KBr (potassium bromide) (P6₃/mmc) by DFT-PBEsol => static permittivity 4 [experiment: KBr (Fm-3m): static permittivity = 4.88 (300 K)]
rutile SnO2 (P42/mnm) by PET-OMAD-S (machine-learned potential) => shear modulus (Hill average) 47.86 GPa, Young's modulus (Hill average) 132.0 GPa, elastic constant C11 187.1 GPa, elastic constant C12 185.5 GPa, elastic constant C13 136.5 GPa, elastic constant C33 387.4 GPa [experiment: shear modulus = 101.8 GPa (cassiterite (rutile structure), 298 K, isotropic average), Young's modulus = 236 GPa (298 K), C11 = 261.7 GPa (single crystal), C12 = 177 GPa (single crystal, ultrasonic pulse superposition), C13 = 155.5 GPa (cassiterite (rutile structure), 298 K), C33 = 449.6 GPa (cassiterite (rutile structure), 298 K)]
Cs₂S₂ (dicesium disulfide) (Immm) by derived from G0W0 with the Bethe-Salpeter equation (from r2SCAN) => calculated mismatch between the optical gap and 3.9 eV 1.18 eV
NiAs-type magnesium sulfide by DFT (LDA) => volume 17 Å³ per atom [experiment: MgS (Fm-3m): volume = 17.61 Å³/atom (diffraction)]
Sr₂ZrTiO₆ (I4/m) by DFT-r2SCAN => density 5.28 g/cm³, energy above competing phases 14 meV/atom, cohesive energy 6.61 eV/atom
ZrSe2 (Fd-3m) by r2SCAN+rVV10 => volume 26 Å³ per atom
BaPtAl(1 1 1) slab (P2₁3) by DFT-r2SCAN => surface energy 0.8 J/m²
TlLaTe₂ (R3̄m), H in an interstitial position by r2SCAN+rVV10, against HSE06's band edges => defect's donor level, below the conduction-band bottom 1.33 eV
YGaI (P3̄m1) by r2SCAN+rVV10 => exfoliation energy 14.6 meV/Å²
GdCu₃O₆ (C2/m), element: Li by DFT-r2SCAN => mean binding energy of Li in the voids 3.84 eV per atom, mean voltage on filling with Li 3.84 V, swelling on filling with Li -2.6 %, Li atoms taken up per formula unit 1, energy above rivals once filled with Li 98 meV per atom
rock-salt barium sulfide (Fm3̄m), +2.4% biaxial strain parallel to (001) by PET-OMat-S+D3(BJ) (machine-learned potential) (remark: without LO-TO splitting) => top optical phonon 161 cm⁻¹ [experiment: unstrained BaS (Fm-3m): highest zone-centre phonon = 150 cm⁻¹ (infrared reflection TO mode)]
NaLiBeF₄ (R3̄), temperature: 300 by Boltzmann equation in r2SCAN => mean width of the phonons, as a share of their frequency, at 300 K by the Boltzmann equation in r2SCAN 8.2 %
BeI₂ (beryllium iodide) (I4̄2d) by r2SCAN+rVV10 => density 4.54 g/cm³, energy above competing phases 6 meV/atom, cohesive energy 2.91 eV/atom [experiment: BeI2 (phase not stated): density = 4.32 g/cm³ (298 K), cohesive energy = 179.9 kcal/mol, or 2.6 eV per atom]
hcp rhenium, biaxially strained by +2.4% in the (0001) plane, cell otherwise fixed by DFT-r2SCAN => lowest optical phonon at the zone centre (negative if imaginary) -60.56 cm⁻¹
ordered Ti₀.₅Zr₀.₅C (I4₁/amd) by DFT-PBEsol => volume 11 Å³ per atom
HfAg (P4/nmm) by DFT-r2SCAN => net moment 0.0 μB per atom